Calculated properties

PET-OMAD-S (machine-learned potential) run on CuAl2 (No. 123) finished: V/N = 15.8 Å^3/atom [experiment: CuAl2 (I4/mcm): volume = 14.96 Å³/atom (diffraction)]
r²SCAN run on NaMnTiF6 (P-31c) finished: V/N = 13.4 Å^3/atom
r2SCAN+rVV10 run on RbI (No. 194) finished: V/N = 61.2 Å^3/atom [experiment: RbI (Fm-3m): volume = 49.47 Å³/atom (diffraction)]
r2SCAN+rVV10 run on Na2SnSe3 (No. 44) finished: V/N = 31.2 Å^3/atom
HSE06 run on RbAuF4 (No. 140) finished: V/N = 20.0 Å^3/atom [experiment: volume = 18.86 Å³/atom (diffraction)]
r²SCAN run on SrLaMgRuO6 (No. 7) finished: V/N = 12.2 Å^3/atom
GGA-PBEsol run on La2RuAlO6 (No. 123) finished: V/N = 11.4 Å^3/atom
r²SCAN run on ZnAlHfN3 (R3m) finished: V/N = 11.5 Å^3/atom
PET-MAD-S 1.6 (machine-learned potential) run on Ba2F2IBr (P4mm), 1 + 1 superlattice finished: V/N = 27.8 Å^3/atom
LAK run on GaAl2As3 (I-4m2) finished: V/N = 23.7 Å^3/atom
GGA-PBE run on LaLu2BiO6 (No. 26), without spin polarization finished: V/N = 14.9 Å^3/atom
GGA-PBE run on CaMgCu2As2 (No. 164) finished: V/N = 18.5 Å^3/atom
r²SCAN run on gamma-Ag2WO4 finished: V/N = 14.6 Å^3/atom
r²SCAN run on Rb2LiPO4 (No. 216) finished: V/N = 15.2 Å^3/atom [experiment: Rb2LiPO4 (Cmc21): volume = 15.45 Å³/atom (296 K, diffraction)]
r2SCAN+rVV10 run on CaY2Te4 (R-3m) finished: V/N = 33.8 Å^3/atom
r2SCAN+D3(BJ) run on zinc-blende BSb finished: V/N = 17.7 Å^3/atom
r2SCAN+U run on Mg2TiTcO6 (No. 146) finished: V/N = 10.4 Å^3/atom
GGA-PBEsol run on half-Heusler ScNiSb (No. 216) finished: V/N = 18.3 Å^3/atom
r2SCAN+rVV10 run on CsBaBi (No. 62) finished: V/N = 49.3 Å^3/atom
r²SCAN run on CuAu-I Ga0.5Al0.5As finished: V/N = 22.8 Å^3/atom
r2SCAN+D4 run on C4N4Se (C2/c) finished: V/N = 16.8 Å^3/atom
MACE-MPA-0 (machine-learned potential) run on ordered Sc0.75Al0.25N (No. 139) finished: V/N = 10.8 Å^3/atom
GGA-PBE run on SrGaGeH (P3m1) finished: V/N = 19.8 Å^3/atom
r²SCAN run on Li4Y3Si4 (No. 71) finished: V/N = 18.3 Å^3/atom
r2SCAN+rVV10 run on Ta3O7F (No. 13) finished: V/N = 12.0 Å^3/atom
r2SCAN+rVV10 run on Cs2BeSiS4 (C2) finished: V/N = 27.9 Å^3/atom
r²SCAN run on LuAuGe (No. 186), +4.5% equibiaxial strain in (0001) finished: V/N = 21.1 Å^3/atom [experiment: unstrained LuAuGe (P63mc): volume = 19.68 Å³/atom (diffraction)]
r2SCAN+U run on NaNiF3 (No. 221) finished: V/N = 12.2 Å^3/atom [experiment: NaNiF3 (Pnma): volume = 11.42 Å³/atom (diffraction)]
r²SCAN run on Na7LiGe2O8 (P1) finished: V/N = 12.9 Å^3/atom
r2SCAN+D3(BJ) run on chalcopyrite CuGaSe2 finished: V/N = 21.5 Å^3/atom [experiment: volume = 21.76 Å³/atom (293 K, diffraction)]
r²SCAN run on K2PbCr2O8 (No. 166) finished: V/N = 15.0 Å^3/atom
r²SCAN run on Ti3Ni3AlSi2 (P-62m) finished: V/N = 13.3 Å^3/atom